Crystal; Symmetry; Case; Functional; Remark; Result; observed
C; Fd3̄m, no. 227; pressure: 9 GPa; PET-OMAD-S (machine-learned potential); -; "α_V/3 (300 K) 1.258 10⁻⁶/K; overall Grueneisen parameter (T = 300 K) 0.915; C_p at room temperature 6.288 J/(mol K); entropy at 298.15 K 2.405 J/(mol K)"; C (diamond, Fd-3m) at ambient pressure: linear thermal expansion coefficient = 1 10⁻⁶/K (300 K, type IIa), Grüneisen parameter = 1.1 (293 K, from expansion), heat capacity = 6.01 J/(mol K) (293 K), standard entropy = 2.4 J/(mol K) (298 K)
rocksalt KF; -; pressure: 10 GPa; PBEsol; -; "C_p at room temperature 45.70 J/(mol K); entropy at 298.15 K 54.92 J/(mol K)"; KF (Fm-3m) at ambient pressure: heat capacity = 49.04 J/(mol K) (298 K), standard entropy = 66.57 J/(mol K) (298 K)
MgB₂C₂; Pnnm, no. 58; -; PET-OMAD, quasi-harmonic to first order, at constant pressure (on a structure that the potential relaxed and DFT didn't); -; C_p at room temperature (MLIP) 65.0 J/(mol K); -
YGa2; P6/mmm; -; PBEsol; -; entropy at 298.15 K 112.02 J/(mol K); -
CaRbSb; P4/nmm, no. 129; temperature: 300; self-consistent phonons (a learned potential corrected by r2SCAN+rVV10, on DFT's structure as the potential relaxed it when warm); -; "vibrational contribution to the free energy at room temperature by SCPH with an interatomic potential corrected to the r2SCAN level -64.3 meV atom⁻¹; vibrational entropy at 300 K by SCPH in a potential corrected to r2SCAN 138.6 J/(mol K); dynamical stabilization temperature (SCPH, r2SCAN-corrected potential) 0.0 K"; -
NaH; Fm3̄m, no. 225; -; PET-OMAD-S (machine-learned potential); doubtful; "α_V/3 (300 K) 45.25 10⁻⁶/K; overall Grueneisen parameter (T = 300 K) 1.428; C_p at room temperature 36.64 J/(mol K); entropy at 298.15 K 39.32 J/(mol K)"; linear thermal expansion coefficient = 64 10⁻⁶/K (295 K, quoted from Handbook of Physical Quantities), heat capacity = 36.39 J/(mol K) (298 K), standard entropy = 40 J/(mol K) (298.15 K, evaluated compilation)
CuSe2; Pnnm; -; PBEsol; -; "frequency of the lowest Γ-point optical mode (negative values denote imaginary frequencies) 61.46 cm^-1; α_V/3 (300 K) 13.34 10⁻⁶/K; overall Grueneisen parameter (T = 300 K) 1.485; C_p at room temperature 74.25 J/(mol K); entropy at 298.15 K 116.52 J/(mol K)"; -
TaGeB; Cmcm; element: Ge; PET-OMAD, harmonic (on a structure that the potential relaxed and DFT didn't); -; "ω_upper/ω_lower of the lowest phonon gap (MLIP, 1 if none) 1.51; zero-point energy from a machine-learned potential 53.1 meV atom⁻¹; vibrational entropy at 298 K from a machine-learning potential 75.3 J/(mol K); harmonic heat capacity at 298 K by a learned potential 62.1 J/(mol K); average vibrational frequency of Ge from a machine-learning potential 173 cm^-1; one-dimensional root-mean-square displacement of germanium at 298 K (MLIP) 0.068 Å"; -
DyB₃O₆; P1, no. 1; -; a learned potential, quasi-harmonic to first order, at constant pressure, on a structure that the potential relaxed and DFT didn't; -; C_p at room temperature (MLIP) 139 J/(mol K); -
U₂LuN₃; I4/mmm, no. 139; -; PET-OMat, harmonic, on a structure that the potential relaxed and DFT didn't; -; "ω_upper/ω_lower of the lowest phonon gap (MLIP, 1 if none) 1.53; zero-point energy from a machine-learned potential 48.5 meV atom⁻¹; vibrational entropy at 298 K from a machine-learning potential 156.6 J/(mol K)"; -
TaCsO₂Cl₂; P6̄2m, no. 189; -; PET-OMAD, quasi-harmonic to first order, at constant pressure (on a structure that the potential relaxed and DFT didn't); -; C_p at room temperature (MLIP) 132.0 J/(mol K); -
Pb₂PoSe; R3̄m, no. 166; -; PBEsol, harmonic; -; "ratio of upper to lower edge frequency of the lowest phonon band gap (PBEsol, 1 if no gap) 1; E_ZPE from PBEsol phonons 12.8 meV atom⁻¹; vibrational contribution to the entropy at T = 298 K from DFT-PBEsol 217.6 J/(mol K); constant-volume heat capacity at 298 K (PBEsol, harmonic approximation) 98.8 J/(mol K)"; -
zincblende HgTe; -; -; PBEsol; -; "overall Grueneisen parameter (T = 300 K) 0.540; C_p at room temperature 49.10 J/(mol K); entropy at 298.15 K 106.40 J/(mol K)"; Grüneisen parameter = 0.46 (high-temperature value, thermal expansion), heat capacity = 54.81 J/(mol K) (zinc blende, 300 K), standard entropy = 27 cal/(mol K) (298 K)
MgBeSe2; P3m1; -; PET-OMAD-S (machine-learned potential); -; "frequency of the lowest Γ-point optical mode (negative values denote imaginary frequencies) 71.10 cm^-1; α_V/3 (300 K) 7.189 10⁻⁶/K; α_⊥c(300 K) 2.345 10⁻⁶/K; CTE ∥ c at room temperature 16.88 10⁻⁶/K; overall Grueneisen parameter (T = 300 K) 0.712; C_p at room temperature 87.64 J/(mol K)"; -
Cu2PtCl6; C2/m; -; a learned potential, harmonic, at constant volume, on a structure that the potential relaxed and DFT didn't; -; harmonic heat capacity at 298 K by a learned potential 206.1 J/(mol K); -
2H-GaCuO₂; P6₃/mmc, no. 194; -; PET-OMAD-S (machine-learned potential); -; entropy at 298.15 K 87.60 J/(mol K); GaCuO2 (R-3m): standard entropy = 83.3 J/(mol K) (298 K)